| Compound | Symmetry | Case | Theory | Remark | Result | experiment |
|---|---|---|---|---|---|---|
| P2TeS6 | R3 | - | r²SCAN+rVV10 | - | electron effective mass 2.30 electron masses | - |
| Ag3SbS4 | I-42m, no. 121 | (001) slab, outermost layer a half layer of Ag, subsurface 2 S, from the bulk band edges | DFT-r2SCAN | - | surface ionization energy 5.5 eV | - |
| InGaO3 | P61, no. 169 | under uniaxial strain of -2% in the [0001] direction | HSEsol | - | calculated band gap 3.6 eV | unstrained InGaO3 (β-Ga2O3 type, C2/m): band gap = 3.3 eV (approximate) |
| dittmarite-type NH4CoPO4·H2O | - | - | r²SCAN+U+rVV10 shifted to the HSE06 gap | - | onset of direct absorption at 1 per μm 4.93 eV; calculated onset above band gap 0.29 eV; onset of direct absorption at 10 per μm 7.23 eV; direct absorption at 589 nm 0.00 per μm; efficiency of an ideal solar cell 0.5 μm thick by direct absorption 0.0 % | - |
| BaIn2ThCl8 | Pmmm, no. 47 | - | r²SCAN+rVV10 | - | electrons per atom (filled shells, Ba 5p) 6.0; band centre from the valence band top (filled shells, Ba 5p) -12.08 eV; electrons per atom (filled shells, In 5s) 1.9; band centre from the valence band top (filled shells, In 5s) -1.94 eV; electrons per atom (filled shells, In 5p) 0.7; electrons per atom (filled shells, Th 6d) 1.9 | - |
| CeCm(PO4)2 | I-4m2, no. 119 | - | r²SCAN+U | - | volume 13 Å³ per atom | - |
| Tl3ScSb2Se6 | C2/m, no. 12 | - | DFT-HSE06 | - | calculated band gap 1.0 eV | - |
| TaVPt6 | Cmmm, no. 65 | +2.4% biaxial strain parallel to (001) | r²SCAN+D3(BJ) | - | density of states within about 0.2 eV of the Fermi level 0.573 states/eV per atom; spin polarisation near the Fermi level 29.65 %; largest spin moment on one atom 1.558 μB; energy relative to the unstrained cell 27.63 meV/atom; mean in-plane stress, positive in tension 11.79 GPa | - |
| PbIn2S4 | Pnma, no. 62 | - | DFT-HSE06 | - | least vertical distance from the electrons' band to the next, near its edge, in HSE06, up to 5 eV 0.00 eV | - |
| Y6PtCu2 | Immm, no. 71 | - | DFT-r2SCAN | - | volume 25 Å³ per atom | - |
| TiVCrFe | P4mm, no. 99 | - | DFT-r2SCAN | - | field gradient's asymmetry (Cr) 0.00; quadrupole coupling size (Cr) 8.64 MHz; highest NQR line (Cr) 4.32 MHz; field gradient Vzz (Fe) -2.63 ×10²¹ V/m²; field gradient's asymmetry (Fe) 0.00 | - |
| TiAgCuAl | P4mm, no. 99 | (110) slab, slab thickness = 6.0 Å | DFT (LDA) | - | work function 4.2 eV | - |
| CaSn5 | P6/mmm, no. 191 | - | DFT-r2SCAN | - | electrons per atom (filled shells, Sn 5s) 1.6; band centre from the Fermi level (filled shells, Sn 5s) -6.81 eV; electrons per atom (filled shells, Sn 5p) 2.6; band centre from the Fermi level (filled shells, Sn 5p) -3.07 eV | - |
| Fe2P-type palladium silicide | - | under uniaxial strain of -0.75% in the [11-20] direction | DFT-PBEsol | - | volume 14 Å³ per atom | unstrained Pd2Si (P-62m): volume = 13.94 Å³/atom (diffraction) |
| magnesium orthosilicate | Cmc21, no. 36 | P_Si | r²SCAN with HSE06 band edges | - | emission width at 300 K (hole capture at charge -1) 0.91 eV | - |
| LaPtCuIn2 | P4/nmm, no. 129 | - | DFT-r2SCAN | - | states at the Fermi level 0.72 per eV per atom | - |
| copper(II) sulfate | Pnma, no. 62 | - | DFT-r2SCAN | - | formation energy -1.2 eV per atom | formation enthalpy = -769.9 kJ/mol (orthorhombic, 298 K) |
| orthorhombic GeS | Pnma | - | optB86b-vdW | - | barrier to sliding 8.65 meV/Å²; barrier to sliding, at the harder gap if there are two 8.65 meV/Å² | - |
| Hf2Pd3Au | P4mm | - | DFT-r2SCAN | - | states at the Fermi level per eV per atom of its element (Hf 5d) 0.41; states at the Fermi level per eV per atom of its element (Pd 4d) 0.078; states at the Fermi level per eV per atom of its element (Au 5d) 0.029 | - |
| ScIn3S6 | P21/m, no. 11 | T = 300 K | DFT-r2SCAN | - | median speed (heat carriers along the best direction) 1.5 km/s; median lifetime (heat carriers along the best direction) 2.7 ps | - |
| film of cubic BaNbO3(111) on rhombohedral YOF(0001) | - | - | r²SCAN+rVV10 | this method failed a lab check: work of separation | work of separation 1.00 J/m² | - |
| platinum(IV) oxide | P63mc, no. 186 | F_O, on the 2a site, fractional coordinates 0, 0, 0.11 | r²SCAN+rVV10 with HSE06 band edges | - | transition level above valence band (+1/0) 1.50 eV; transition level below conduction band (+1/0) 1.55 eV; transition level above valence band (0/-1) 2.56 eV; transition level below conduction band (0/-1) 0.49 eV | - |
| Ba3NdInS6 | R-3c, no. 167 | - | DFT-HSE06 | 4f levels left out | calculated least direct gap 3.45 eV | - |
| C16 Zr2Fe | - | (110) slab, outermost layer a half layer of Zr, subsurface Zr | DFT-r2SCAN | - | tensile surface stress averaged over directions 0.0 N/m | - |
| MoSi-terminated Mo3Si(001) (A15 type) with a W(110) overlayer | - | - | r²SCAN+rVV10 | - | work of separation 4.98 J/m²; work of adhesion (at most twice the metal's surface energy) 4.98 J/m²; contact angle 74 degrees; spacing 2.16 Å | - |
| RaNi3V2O8(OH)2 | R-3m, no. 166 | - | r²SCAN+U shifted to the HSE06 gap | - | refractive index at 589 nm (across c) 2.05; refractive index at 589 nm (along c) 2.09 | - |
| Ga7N3As3Sb | Imm2, no. 44 | under uniaxial strain of +1% in the [100] direction | DFT-r2SCAN | - | longest distance from As to its first shell of neighbours 2.394 Å; mean transverse strain -0.257 % | - |
| P63/mmc La(0001) on P63/mmc BN(0001) | - | - | r²SCAN+rVV10 | - | shortest distance across 2.87 Å; interface dipole 0.941 eV | - |
| calcium tartrate | C2221, no. 20 | T = 300 K | DFT-r2SCAN | - | median speed (heat carriers) 2.6 km/s | - |
| Mg16AuZn12 | Cm | - | DFT-r2SCAN | - | resistivity times mean free path along worst axis 21.1 ×10⁻¹⁶ Ω m² | - |
| LaVOSe2 | C2/m, no. 12 | (100) slab, outermost layer a half layer of Se, subsurface O and, on the other side, outermost layer a half layer of Se, subsurface Se and 2 V | DFT-r2SCAN | - | mean surface energy 0.80 J/m²; mean tensile surface stress averaged over directions 1.0 N/m | - |
| 2D heterostructure MgCl2/ZrNI | - | - | HSE06 with r²SCAN's spin-orbit shift | - | calculated lower sheet's gap 1.17 eV; calculated upper sheet's gap 7.44 eV | - |